Reported measurements

CuH5C3NClO (C2/c, Z = 8, 100 K, diffraction) by measurement -> volume of the conventional unit cell 1137 Å³
FeCuSe2 (P-42c, Z = 4, diffraction) by measurement -> volume of the conventional unit cell 337.9 Å³
Ca10Si3Pt7 (P63/mcm, Z = 2, 293 K, diffraction) by measurement -> volume of the conventional unit cell 921.7 Å³
ZrP2S6 (P42/m, Z = 2, single crystal) by measurement -> volume of the conventional unit cell 423.7 Å³
MnTe (P63/mmc, Z = 2, diffraction) by measurement -> volume of the conventional unit cell 101 Å³
BaCd4Pt2 (P42/mnm, 14 atoms per cell, 293 K, diffraction) by measurement -> volume of the conventional unit cell 312.8 Å³
Hf5Ge3 (D8_8, P63/mcm, 16 atoms per cell) by measurement -> volume of the conventional unit cell 302.7 Å³
NaNpCO5 (Pmn21, 16 atoms per cell, diffraction) by measurement -> volume of the conventional unit cell 226.5 Å³
Na3Bi (Na3As type, P63/mmc, Z = 2) by measurement -> volume of the conventional unit cell 249.7 Å³
U2Co3O8 (Pnnm, Z = 2, diffraction) by measurement -> volume of the conventional unit cell 323.7 Å³
Fe21W2C6 (Cr23C6 type, Fm-3m, Z = 4) by measurement -> volume of the conventional unit cell 1171 Å³
NaCeGa4Se8 (Fddd, 224 atoms per cell, 293 K, diffraction) by measurement -> volume of the conventional unit cell 5681 Å³
Sr2Zn2MnAs2O2 (I4/mmm, Z = 2, powder X-ray diffraction) by measurement -> volume of the conventional unit cell 318.5 Å³
C6H9O3N (P212121, Z = 4, 200 K, diffraction) by measurement -> volume of the conventional unit cell 697.8 Å³
KPO2F2 (Pnma, Z = 4, diffraction) by measurement -> volume of the conventional unit cell 380.8 Å³
Cs2SnBr6 (Fm-3m, 36 atoms per cell) by measurement -> volume of the conventional unit cell 1260 Å³
Nd2CuO4 (I4/mmm, 14 atoms per cell, 20 K, diffraction) by measurement -> volume of the conventional unit cell 188.3 Å³
Ge2Bi2Te5 (trigonal, P-3m1, Z = 1, XRD) by measurement -> volume of the conventional unit cell 277.4 Å³
CsAgO (I4/mmm, 24 atoms per cell) by measurement -> volume of the conventional unit cell 647.1 Å³
CuInSe2 (chalcopyrite, I-42d, Z = 4) by measurement -> volume of the conventional unit cell 384.2 Å³
BaFe2OSe2 (orthorhombic layered oxychalcogenide, Pmmn, 12 atoms per cell, 300 K, single crystal XRD) by measurement -> volume of the conventional unit cell 273.6 Å³
Ca2SnO4 (orthorhombic Pb2PtO4-type, Pbam, Z = 2, powder XRD) by measurement -> volume of the conventional unit cell 182.1 Å³
Cs(MnP)2 (I4/mmm, 10 atoms per cell, 298 K, X-ray powder diffraction) by measurement -> volume of the conventional unit cell 238.2 Å³
H14PbC4N2Cl4F2 (Pnma, Z = 4, 173 K, diffraction) by measurement -> volume of the conventional unit cell 1245 Å³